Computed values

r2SCAN meta-GGA predicts that W9In (space group P4/mmm) has a density of 17.93 g/cm³, an energy above competing phases of 173 meV/atom, a cohesive energy of 7.24 eV/atom and a states at Fermi level of 0.43 per eV per atom.
DFT (PBE) gives CsRbF2 (space group Fd-3m) a volume of 26.1 Å³/atom.
r2SCAN meta-GGA predicts that La2Mg3Al (space group P63/mmc) (remark: the magnetic order is undecided) has a net moment of 0.00 μB/atom.
Experiment gives unstrained KF (Fm-3m) a volume of 19.11 Å³/atom (diffraction). PET-OMat-S (machine-learned potential) predicts that cubic KF (space group #225) (biaxially strained by +1.5% in the (001) plane) has a volume of 20.4 Å³/atom.
PET-MAD-S 1.6 (machine-learned potential) gives BeHgS2 (space group P-4m2) a lowest optical phonon at the zone centre (negative if imaginary) of 64.39 cm⁻¹.
HSE06 hybrid DFT gives rhombohedral SrSiF6 (space group #148) a calculated band gap of 9.91 eV.
WC predicts that the monoclinic Ni2GeSi (010) surface (space group #11) (film 6.9 angstroms in thickness) has a density of states within about 0.2 eV of the Fermi level of 0.446 states/eV per atom.
optB88-vdW predicts that MnTe (space group P63/mmc) (remark: doubtful: it relaxed to a cell whose proportions differ from the given one's by over 8%) has a net moment of 2.11 μB/atom.
In experiments on BiCl3 (Pna21), the density is 4.75 g/cm³ (given as specific gravity). r²SCAN+D4 gives monoclinic BiCl3 (space group #11) a density of 4.38 g/cm³ and an energy above competing phases of 38 meV/atom.
MACE-MPA-0+D3(BJ) (machine-learned potential) gives monoclinic ZnSnO3 (space group #12) a lowest optical phonon at the zone centre (negative if imaginary) of 71.50 cm⁻¹.
r²SCAN+U+rVV10 predicts that orthorhombic Sr3CrO5 (space group #47) has a density of 5.29 g/cm³, an energy above competing phases of 8 meV/atom and a states at Fermi level of 0.14 per eV per atom.
DFT (PBEsol) gives tetragonal NbRhCoAl (space group #99) a volume of 13.4 Å³/atom.
r²SCAN+rVV10 gives orthorhombic TlF (space group #59) a static permittivity of 13.2.
r2SCAN meta-GGA gives rhombohedral NaAcPo2 (space group #166) (element: Na) a lowest frequency by r2SCAN among the optical phonons at the zone's centre and the waves that double the cell of 21 cm⁻¹.
PET-OMat-S+D3(BJ) (machine-learned potential) gives an isolated sheet of trigonal WSeTe (space group #164) (2 layers thick) a cleavage energy of 0.60 J/m2.
Measurements on ThNi5 (P6/mmm) find a formation enthalpy of -0.361 eV per atom (by direct synthesis calorimetry). r2SCAN meta-GGA gives ThNi5 (space group P6/mmm) an energy of formation of -0.36 eV/atom.